DFT results

La6Te3SeS2 (C2/m) | r²SCAN | volume: 30.2 Å³ per atom
bismuth magnesium titanate (Bi2MgTiO6) (P4mm) | r²SCAN | volume: 13.3 Å³ per atom
AcMn2NaF8 (I-4) | r2SCAN+U | volume: 14.4 Å³ per atom
TaZrScO6 (P4_2nm), biaxially strained by -1.2% in the (001) plane | PBEsol | volume: 11.9 Å³ per atom
Bi2AuSr (Cmcm) | r2SCAN+rVV10 | volume: 30.2 Å³ per atom
zinc-blende aluminum phosphide | HSE06+D3 | volume: 19.9 Å³ per atom
Cr2PdO6 (Pnnm) | r2SCAN+U | volume: 10.3 Å³ per atom
AgCs5I4 (I4/mmm) | PBEsol+D3(BJ) | volume: 51.4 Å³ per atom
SnSrS3 (Pm-3m), P = 12 GPa | SevenNet-0 (machine-learned potential) | volume: 22.0 Å³ per atom
barium thiocyanate (Ba(SCN)2) (C2/c) | r²SCAN | volume: 21.9 Å³ per atom; vs lab value: volume = 21.29 Å³/atom (diffraction)
Zn5Ag4Cu (P4/mmm) | r²SCAN | volume: 14.9 Å³ per atom
SnPd2Ti2 (R-3m) | r²SCAN | volume: 16.6 Å³ per atom
CoFeV6 (Pm-3) | r²SCAN | volume: 12.4 Å³ per atom
V2MnSn5Si (C2), +3.6% biaxial strain in the (001) plane | r²SCAN | volume: 20.4 Å³ per atom
Ba8AgAu2 (C2/m) | r²SCAN | volume: 44.6 Å³ per atom
GaPTe2Se2 (P1) | PBEsol | volume: 28.2 Å³ per atom
montroydite (mercuric oxide) (Pnma) | rev-vdW-DF2 | volume: 16.7 Å³ per atom; vs lab value: volume = 16.07 Å³/atom (diffraction)
C4H16Cl6N2Pt (Immm), -0.8% uniaxial strain along [100] | rVV10 | volume: 13.2 Å³ per atom
Fe2Ba3O6 (P2_1/c) | r2SCAN+U | volume: 18.9 Å³ per atom
In7Pd5Ca (Imm2) | r²SCAN | volume: 19.9 Å³ per atom
RuUB4 (Cmmm) | PET-MAD-S 1.6 (machine-learned potential) | volume: 9.9 Å³ per atom
tricobalt phosphide (Co3P) (Pnma) | r²SCAN | volume: 10.8 Å³ per atom
double perovskite WCoBa2O6 | r²SCAN | volume: 13.2 Å³ per atom; vs lab value: volume = 13.33 Å³/atom (diffraction)
Mg4Te7O (R3) | LDA | volume: 25.4 Å³ per atom